r2SCAN+rVV10 gives Ba8P4OF2 [I4/mmm] an energy above the convex hull of 53 meV atom⁻¹, a cohesion energy of 4.46 eV per atom and a D_calc of 4.73 g/cm^3. r2SCAN meta-GGA predicts that ordered GaAs0.25P0.75 [P-43m] (remark: signs depend on the cell's orientation) has a linear electrooptic coefficient r41 (electronic only) of 2.15 pm/V. r2SCAN meta-GGA gives Cr2S3 [P21/m] (remark: without LO-TO splitting) a top zone-centre optical mode of 383 cm^-1. Experiment gives Cr2S3 (R-3) a highest zone-centre phonon of 363.5 cm⁻¹ (powder, Raman). HSE06 hybrid DFT predicts that the (110) surface of Fe2O(SO4)2 [C2/m] (ending in half a plane of O over O, S, half a plane of O and Fe, from the bulk band edges) has an E_vac − E_VBM of 9.92 eV. r2SCAN shifted to the HSE06 gap gives sodium zirconium phosphate [R-3c] a direct optical absorption onset E_onset at 1 μm⁻¹ of 6.47 eV, a calculated excess of the optical onset over the energy gap of 0.27 eV, a direct optical absorption onset E_onset at 10 μm⁻¹ of 6.63 eV, a 589 nm absorption coefficient due to k-conserving transitions of 0.00 per μm and an ideal solar cell efficiency η (thickness L = 0.5 μm, direct absorption) of 0.0 %. Boltzmann equation in the hybrid HSE06 gives nickel oxide [Fm-3m] (temperature: 300) (remark: without scattering by spins) a directionally averaged HSE06 κL at 300 K of 40.2 W/mK, a lattice thermal conductivity along the least conductive direction at 300 K (BTE, HSE06) of 40.22 W/mK and an anisotropy factor κ_lat(max)/κ_lat(min) at T = 300 K from the BTE with the HSE06 hybrid functional of 1.00. As measured, it has a thermal conductivity of 45 W/(m K) (298 K). r2SCAN+rVV10 predicts that Cs2VAs2 [Ibam] has an electron DOS effective mass of 0.95 m0, a NC (300 K) of 2.3e+19 cm⁻³, an energy of the next same-spin conduction band above the lowest conduction band of 0.71 eV, a hole mass of 0.26 m0, an effective hole mass for density of states calculations of 2.1 m0 and an effective density of states in the valence band at 300 K of 7.5e+19 cm⁻³. r2SCAN meta-GGA predicts that In12Ga4Rh2O15 [Pmn21] has a Ga–O nearest-neighbor distance of 1.81 Å, an In–O nearest-neighbor distance of 2.13 Å and an In–Rh nearest-neighbor distance of 2.57 Å. revM06 gives the cadmium nitride CdN3 [P2_1/c] a calculated lowest direct bandgap of 3.454 eV. r2SCAN+rVV10 predicts that the potassium thallium tantalum telluride K2TlTaTe4 [I-4] has an enthalpy of formation of -0.64 eV per atom. r2SCAN meta-GGA predicts that Pd2O3 [Cmmm] has a plasma energy ħω_p of 1.99 eV, a Fermi-surface rms average of vF of 2.42 ×10⁵ m/s, an interconnect figure of merit ρλ of 34.4 ×10⁻¹⁶ Ω m², a minimum plasma frequency of 1.46 eV, a maximum plasma energy ħω_p of 2.35 eV and a ρ × λ (best axis) of 27.4 ×10⁻¹⁶ Ω m². r2SCAN meta-GGA gives beryllium oxide [Pm-3n] a shear modulus of 97.6 GPa, a Young's modulus of 248 GPa, a Poisson's ratio σ of 0.27, a D_calc of 2.49 g/cm^3, a bulk modulus of elasticity of 180 GPa and an A^U of 1.2. Experimentally, BeO (P63mc) has a shear modulus of 162 GPa, a Young's modulus of 350 GPa (ceramic, 99.5% BeO) and a Poisson's ratio of 0.26 (ceramic). Experimentally, BeO (wurtzite (B4), P63mc) has a bulk modulus of 249 GPa (300 K, ultrasonic). Experimentally, BeO (α, P63mc) has a density of 3.01 g/cm³.